Computed values

When MgCdZn2 in No. 65 is calculated with PBEsol, the atomic volume is 17.6 Å³ per atom.

We ran r2SCAN+U on MnPo2O6 in No. 14 and found that its atomic volume is 13.9 Å³ per atom.

When BaSrCu3CmO7 in No. 25 is calculated with r²SCAN, the atomic volume is 13.1 Å³ per atom.

When NiCuAl4 in No. 12 is calculated with PBEsol, the atomic volume is 13.7 Å³ per atom.

We ran r²SCAN on La6CoPd3 in No. 14 and found that its atomic volume is 29.4 Å³ per atom.

When ZrSn3S7Te in No. 156 is calculated with rev-vdW-DF2, the atomic volume is 24.0 Å³ per atom.

We ran PBEsol on Ca4Zn3HgAs4 in No. 1 and found that its atomic volume is 22.8 Å³ per atom.

When Ge2B2O5 in No. 1 is calculated with r²SCAN, the atomic volume is 12.2 Å³ per atom.

In the lab, unstrained FePt3 (Pm-3m) shows a volume of 14.42 Å³/atom (diffraction). When L12 FePt3 in No. 221 (+1.5% [110] uniaxial strain) is calculated with HSE06 (remark: not the ground state), the atomic volume is 14.8 Å³ per atom.

We ran PBEsol on MoV5 in Cmmm and found that its atomic volume is 13.3 Å³ per atom.

When SrMg2InGe in I4mm is calculated with PBEsol, the atomic volume is 25.0 Å³ per atom.

When MgGa2Al2 in No. 139 is calculated with MACE-MPA-0 (machine-learned potential), the atomic volume is 18.9 Å³ per atom.